cementite (Fe3C) (Pnma): theory against experiment

Density. Measurements give 7.694 g/cm³ (cementite). Calculations give 7.75 g/cm³ with r2SCAN and 7.775 g/cm³ with PBE.

Shear modulus. Measurements give 74 GPa (laser ultrasonics at room temperature). Calculations give 75.3 GPa with optB86b-vdW, 86.8 GPa with revPBE+D3 and 64.1 GPa with rVV10.

Volume. Experiment gives 9.69 Å³/atom (240 K, diffraction), 9.68 Å³/atom (160 K, diffraction) and 9.67 Å³/atom (80 K, diffraction). Calculations give 9.01 Å³/atom with PBEsol, 10.35 Å³/atom with LAK, 9.42 Å³/atom with optB88-vdW, 9.58 Å³/atom with rVV10, 9.22 Å³/atom with vdW-DF3-opt2, 9.451 Å³/atom with PBE, 9.65 Å³/atom with revPBE, 10.18 Å³/atom with HSE06, 8.4 Å³/atom with LDA, 9.5 Å³/atom with r2SCAN+D3, 10.08 Å³/atom with PBE0, 9.62 Å³/atom with r2SCAN, 9.93 Å³/atom with BLYP and 9.43 Å³/atom with PET-OMat (a learned potential that was trained on PBE), at its own relaxed structure and not DFT's.

Poisson's ratio. Experiment gives 0.301 (laser ultrasonics at room temperature). Calculations give 0.346 with optB86b-vdW, 0.358 with rVV10 and 0.33 with revPBE+D3.

Young's modulus. Measurements give 189 GPa (laser ultrasonics at room temperature). Calculations give 174 GPa with rVV10, 231 GPa with revPBE+D3 and 203 GPa with optB86b-vdW.

Formation energy. Measurements give 25.1 kJ/mol, or 0.06504 eV/atom (formation enthalpy, α-cementite). Calculations give 0.222 eV/atom with HSE06, -0.048 eV/atom with SevenNet-0 (machine-learned potential), 0.143 eV/atom with r2SCAN+D4, 0.141 eV/atom with PET-OMATPES (a learned potential that was trained on r2SCAN), at its own relaxed structure and not DFT's, 0.242 eV/atom with PBE0, 0.088 eV/atom with RPBE, 0.078 eV/atom with revPBE, 0.157 eV/atom with r2SCAN, -0.033 eV/atom with PBEsol, 0.287 eV/atom with LAK, 0.281 eV/atom with B3LYP, 0.05 eV/atom with PET-OMat (a learned potential that was trained on PBE), at its own relaxed structure and not DFT's, 0.021 eV/atom with LDA and 0.049 eV/atom with PBE.